DFT results

r2SCAN+rVV10 predicts that CsICl2 (R-3m) has a distance to the convex hull of 0.0 meV per atom, an atomization energy per atom of 2.60 eV atom⁻¹, a ρ_calc of 4.01 g/cm3 and a ΔE_f with SOC of -1.388 eV atom⁻¹. As measured, CsICl2 (R-3m) has a density of 3.86 g/cm³ and a formation enthalpy of -511 kJ/mol (powder, reaction calorimetry with aqueous silver nitrate).
r2SCAN+rVV10 with HSE06 band edges predicts that Fe on In's site in In8As7P (F-43m) (site 16e at 0.62 0.62 0.62, in the growth that favours it most) has a formation energy in the +1 charge state with the Fermi level at the valence band maximum of 2.70 eV, a formation energy in the 0 charge state with the Fermi level at the valence band maximum of 1.75 eV and a formation energy in the -1 charge state with the Fermi level at the valence band maximum of 2.39 eV.
r2SCAN+U predicts that NaCo3(HAsO4)2(AsO4) (C2/c) has a shear modulus of 42.2 GPa, a Young's modulus (Y) of 112 GPa, a Poisson's ratio of 0.33, a ρ_calc of 4.41 g/cm3, a bulk modulus of 106 GPa and a universal anisotropy index A^U of 0.40.
WC gives monoclinic Co₂Os₂Ga intermetallic (Cm, #8) an electronic density of states near the Fermi level (within about 0.4 eV) of 1.101 states/eV per atom.